r²SCAN gives La4N3O (space group Pm-3m) (remark: metallic, and in good metals electrons carry most of the heat) a bulk over shear modulus of 1.86, a longitudinal sound speed of 5.72 km/s, a transverse sound speed of 3.20 km/s, a mean sound speed of 3.57 km/s, a Debye temperature of 404 K and a minimum lattice thermal conductivity of 0.98 W/(m K).
r²SCAN predicts that a (111) slab of Cr3Pd13 (space group Amm2) (remark: on the CrPd3 side of (111), S next to Cr, H to Pd) has a barrier to splitting adsorbed H2S in r2SCAN of 0.00 eV, an energy of H2S's fragments side by side in r2SCAN of -2.10 eV and a transition-state energy for splitting H2S in r2SCAN of -0.773 eV.
r2SCAN+rVV10 gives Cs2KNp2S7 (space group I4/mmm) a mean Bader charge (Cs) of 0.82 e, a mean Bader charge (K) of 0.87 e, a mean Bader charge (Np) of 2.00 e and a mean Bader charge (S) of -0.93 e.
r²SCAN predicts that AuCa3In2 (space group P4/mmm) has an interband ε2 (0.5 eV) of 50, an interband ε2 (0.75 eV) of 31, an interband ε2 (1 eV) of 15, an interband ε2 (1.25 eV) of 11, an interband ε2 (1.5 eV) of 12 and an interband ε2 (2 eV) of 6.7.
r²SCAN gives AuO4Sb (space group Cc) (T/K = 300) a frequency below which heat is carried (50%) of 60 cm-1 and a frequency below which heat is carried (90%) of 132 cm-1.
r²SCAN gives Ag6Zn2Ga3 (space group R-3m) a colour CIELAB (L*) of 93, a colour CIELAB (a*) of 0.00, a colour CIELAB (b*) of 1 and a colour CIELAB (C*) of 1.
r2SCAN+rVV10 predicts that the Mössbauer signal from 193Ir nuclei in Ac2BrIr (space group R-3m) has an isomer shift against Ir metal (Ir) of 3.25 mm/s.
r2SCAN+rVV10 predicts that PtF4(010) [Fdd2] with a MgPdF6(01-12) [R-3] overlayer has a work of separation of 0.46 J/m², a shortest distance across of 1.94 Å and an interface dipole of -2.55 eV.
PBEsol predicts that Br3PbTl (space group Pnma) has a volume of 32.0 Å³/atom.
r2SCAN+U predicts that F3FeK (space group Cmmm) has an electrons per atom (filled shells, K 3p) of 6.0, a band centre from the valence band top (filled shells, K 3p) of -13.40 eV, an electrons per atom (filled shells, Fe 3d) of 6.1, a band centre from the valence band top (filled shells, Fe 3d) of -3.35 eV, an electrons per atom (filled shells, F 2p) of 5.8 and a band centre from the valence band top (filled shells, F 2p) of -5.23 eV.
HSE06 gives a substitutional nitrogen impurity at the oxygen site (NO) in a-O-Te (33.3 at.% Te, balance O) (remark: this method failed its lab check; a learned potential made the glass) a standard deviation over sites of the transition level above valence band (+1/0) of 0.11 eV, a standard deviation over sites of the transition level above valence band (0/-1) of 0.21 eV and a standard deviation over sites of the transition level above valence band (+1/-1) of 0.14 eV.
r2SCAN+U predicts that PbCdMnF6 (space group P-31c) has a magnetisation of 0.40 T.
r2SCAN+rVV10 predicts that Bi2CdO2Se2 (space group P-4m2) has a shear modulus of 27 GPa and a Young's modulus of 72 GPa.
r²SCAN predicts that F9Na2RhTl3 (space group P-3m1) has an energy of formation of -2.20 eV/atom.
r2SCAN+rVV10 gives C6H14N4O4S (space group C2/c) a distance to the next valence band of 0.00 eV.
r²SCAN predicts that AgScSn (space group P6_3mc) has a resistivity times mean free path along worst axis of 114 ×10⁻¹⁶ Ω m².
r2SCAN+rVV10 predicts that BiGaI6Tl2 (space group R3) has a mean Bader charge (Tl) of 0.64 e, a mean Bader charge (Bi) of 1.16 e, a mean Bader charge (Ga) of 0.59 e and a mean Bader charge (I) of -0.50 e.
r2SCAN+rVV10 gives CdSe4Zn3 (space group C2) a net moment of 0.00 μB/atom.
r²SCAN gives Cr2MoNPt (space group P4/mmm) a field gradient Vzz (Mo) of -14.8 ×10²¹ V/m², a field gradient's asymmetry (Mo) of 0.00, a quadrupole coupling size (Mo) of 7.89 MHz, a highest NQR line (Mo) of 2.37 MHz, a field gradient Vzz (Cr) of -3.52 ×10²¹ V/m² and a field gradient's asymmetry (Cr) of 0.48.
r²SCAN gives AgAs3La2Pd4 (space group P-4m2) a states at the Fermi level per eV per atom of its element (La 5d) of 0.42, a states at the Fermi level per eV per atom of its element (La 4f) of 0.091, a states at the Fermi level per eV per atom of its element (Pd 4d) of 0.28, a states at the Fermi level per eV per atom of its element (Ag 4d) of 0.045, a states at the Fermi level per eV per atom of its element (As 4s) of 0.032 and a states at the Fermi level per eV per atom of its element (As 4p) of 0.38.
the Boltzmann equation for a metal (on r2SCAN's electron-phonon coupling, with PBEsol's spin-orbit correction) gives BHf2Te MAX phase (spin-orbit: if heavy) a phonon-limited resistivity at 300 K in r2SCAN, with any correction for spin-orbit coupling of 32.21 μΩ cm, a phonon-limited resistivity at 300 K along the best direction of 28.01 μΩ cm, a ratio of the highest to the lowest resistivity by direction of 1.64, a mean free path of electrons at 300 K in r2SCAN, with any correction for spin-orbit coupling of 5.4 nm, a Drude lifetime of the electrons at 300 K in r2SCAN, with any correction for spin-orbit coupling of 9.3 fs and a resistivity at 300 K of a square wire 8 nm wide in r2SCAN, with any correction for spin-orbit coupling of 41.8 μΩ cm.
r²SCAN gives GaHfIrRh (space group I-4m2) a field gradient's asymmetry (Hf) of 0.00, a field gradient Vzz (Rh) of 2.90 ×10²¹ V/m² and a field gradient's asymmetry (Rh) of 0.00.
r²SCAN predicts that CaHfLaO6Sc (space group P2_1) has a volume of 13.1 Å³/atom.
r2SCAN+rVV10 gives kagome Fe3Sn2 (space group R-3m) a net moment of 1.44 μB/atom. Experimentally, it has a net moment of 1.18 μB/atom (roughly, at 5 K).
PBE0 gives Heusler MnRh2Sn an energy of formation of -0.85 eV/atom.
r2SCAN with HSE06 band edges gives As vacancy in Ba3(AsO4)2 (space group R-3m) (in the growth that favours it most) a formation energy with Fermi level at valence band top (charge +2) of -1.22 eV, a formation energy with Fermi level at valence band top (charge +1) of 0.91 eV, a formation energy with Fermi level at valence band top (charge 0) of 4.12 eV, a formation energy with Fermi level at valence band top (charge -1) of 7.11 eV and a formation energy with Fermi level at valence band top (charge -2) of 10.75 eV.
r2SCAN+U and r2SCAN gives CoLaO6Se (space group P312) a strongest Raman line of 738 cm-1, a strongest Raman line percent of area of 48, a strongest Raman line efficiency of 530 ×10⁻⁹ per cm per sr, a total Raman efficiency of 1100 ×10⁻⁹ per cm per sr and a mean electronic permittivity of 4.49.
r2SCAN with HSE06 band edges predicts that a substitutional holmium impurity at the yttrium site (HoY) in AgSe2Y (space group P2_12_12_1) (at the defect's most favorable μ limit) has a formation energy with Fermi level at valence band top (charge 0) of 0.10 eV.
HSE06 predicts that Ca4ClIN2 (space group P-6m2) (under uniaxial strain of -1% in the [11-20] direction) (remark: without LO-TO splitting) has a top optical phonon of 501 cm-1.
LDA gives AsB8N2P3Sb2 (space group C2) (remark: doubtful: it includes the strain energy of another functional's geometry) an energy of formation of -0.16 eV/atom.
PBEsol gives D0a NbNi3 (under uniaxial strain of -1% in the [010] direction) a lowest optical phonon at the zone centre (negative if imaginary) of 143.8 cm⁻¹.
r2SCAN+rVV10 gives Ba5Nb4O15(0001) [P-3m1] with a SiO2(101) [I-42d] overlayer a shortest distance across of 2.71 Å.